Simulation summary

Formula, Symmetry, Functional, Remark, Bulk over shear modulus, Longitudinal sound speed [km/s], Transverse sound speed [km/s], Mean sound speed [km/s], Debye temperature [K], Minimum lattice thermal conductivity [W/(m K)], lab value
Ta3Nb8, C2/m, r²SCAN, "metallic, and in good metals electrons carry most of the heat", 4.89, 4.64, 1.86, 2.11, 239, 0.68, -
C24H26Co, P-1, r2SCAN+rVV10, -, 2.00, 3.48, 1.91, 2.13, 305, 0.94, -
Er2Cu2O5, Pna2_1, r²SCAN, -, 2.43, 5.22, 2.69, 3.01, 384, 1.1, -
Ti3Co2In3, P-62m, r²SCAN, "metallic, and in good metals electrons carry most of the heat", 1.66, 5.39, 3.11, 3.46, 403, 0.99, -
In2CrWO8, Cmmm, r2SCAN+U, -, 2.38, 6.59, 3.42, 3.82, 501, 1.4, -
Nb2O(PO4)2, Cmce, r²SCAN, -, 2.37, 8.10, 4.21, 4.71, 602, 1.7, -
C32H24Br4N8O10Zn, P-1, r2SCAN+rVV10, -, 2.33, 3.85, 2.01, 2.25, 305, 0.91, -
CaSc2S4, Pnma, r²SCAN, -, 1.88, 6.67, 3.72, 4.15, 449, 1.0, -
SrMgPd4Sb2, R-3m, r²SCAN, "metallic, and in good metals electrons carry most of the heat", 3.00, 3.75, 1.80, 2.03, 221, 0.55, -
DyCo4B4, P4_2/nmc, r²SCAN, "metallic, and in good metals electrons carry most of the heat", 2.01, 6.81, 3.72, 4.15, 582, 1.8, -
BaMnRuO6, P312, r2SCAN+U, -, 3.09, 5.30, 2.52, 2.83, 348, 0.98, -
BaAgGaF6, P312, r²SCAN, -, 4.29, 3.94, 1.66, 1.88, 218, 0.61, -
Mn(VO)2(PO4)2, P2_1/c, r2SCAN+U, -, 1.83, 6.83, 3.84, 4.27, 561, 1.6, -
V4Fe5Al, P4/mmm, r²SCAN, "metallic, and in good metals electrons carry most of the heat", 1.08, 6.02, 3.88, 4.25, 549, 1.4, -
SrMgPdSn2, P4/nmm, r²SCAN, "metallic, and in good metals electrons carry most of the heat", 2.13, 4.00, 2.15, 2.40, 243, 0.54, -
MnCo2PtN, P4/mmm, r²SCAN, "metallic, and in good metals electrons carry most of the heat", 2.10, 5.54, 2.99, 3.34, 442, 1.3, -
AgGaTe2, R3m, r2SCAN+rVV10, "metallic, and in good metals electrons carry most of the heat", 4.30, 3.22, 1.36, 1.54, 146, 0.34, "AgGaTe2 (I-42d): longitudinal speed of sound 2.99 km/s; AgGaTe2 (chalcopyrite, I-42d): Debye temperature 212 K"
Ca3WO6, R-3, r²SCAN, -, 2.25, 6.28, 3.32, 3.71, 460, 1.2, -
Na2RuO3, C2/c, r²SCAN, -, 1.68, 6.28, 3.62, 4.01, 536, 1.5, -
Sc3CoGa5, P-62m, r²SCAN, "metallic, and in good metals electrons carry most of the heat", 1.45, 5.78, 3.47, 3.84, 447, 1.1, -
SrBiO(AsO4), P-1, r²SCAN, -, 1.49, 3.66, 2.18, 2.41, 286, 0.71, -
ZrRhAl, P-62m, r²SCAN, "metallic, and in good metals electrons carry most of the heat", 3.04, 5.67, 2.71, 3.05, 352, 0.93, -
SrPbCdO2Br2, Cm, r²SCAN, -, 2.17, 3.24, 1.73, 1.93, 202, 0.46, -
ScMn6Al6, Imm2, r²SCAN, "metallic, and in good metals electrons carry most of the heat", 1.15, 6.59, 4.18, 4.59, 553, 1.4, -
Hf2Nb2Rh, I4/mmm, r²SCAN, "metallic, and in good metals electrons carry most of the heat", 2.84, 4.51, 2.21, 2.48, 280, 0.72, -
argyrodite-type Ag8SiS6, Pna2_1, r²SCAN, -, 4.06, 3.32, 1.43, 1.61, 178, 0.47, "mean speed of sound 1.487 km/s (polycrystal, 300 K, ultrasonic speeds of sound), Debye temperature 163.8 K (polycrystal, 300 K, from elastic constants, ultrasonic speeds of sound)"
AuZn, I41/amd, r²SCAN, "metallic, and in good metals electrons carry most of the heat", 4.16, 3.60, 1.54, 1.74, 207, 0.59, -
Sr3Fe2TiO9, P-3m1, r2SCAN+U, "metallic, and in good metals electrons carry most of the heat", 1.61, 7.56, 4.41, 4.89, 643, 1.8, -
CsVHP3O10, C2/c, r2SCAN+U, -, 1.60, 5.62, 3.28, 3.64, 449, 1.2, -
CaPd2Bi, Fm-3m, r²SCAN, "metallic, and in good metals electrons carry most of the heat", 3.62, 3.51, 1.57, 1.78, 194, 0.50, -
Zn2GeAs3, Cc, r²SCAN, "metallic, and in good metals electrons carry most of the heat", 2.88, 4.31, 2.10, 2.36, 249, 0.60, -
La3Tl5, Cmcm, r²SCAN, "metallic, and in good metals electrons carry most of the heat", 2.44, 2.89, 1.49, 1.66, 159, 0.34, -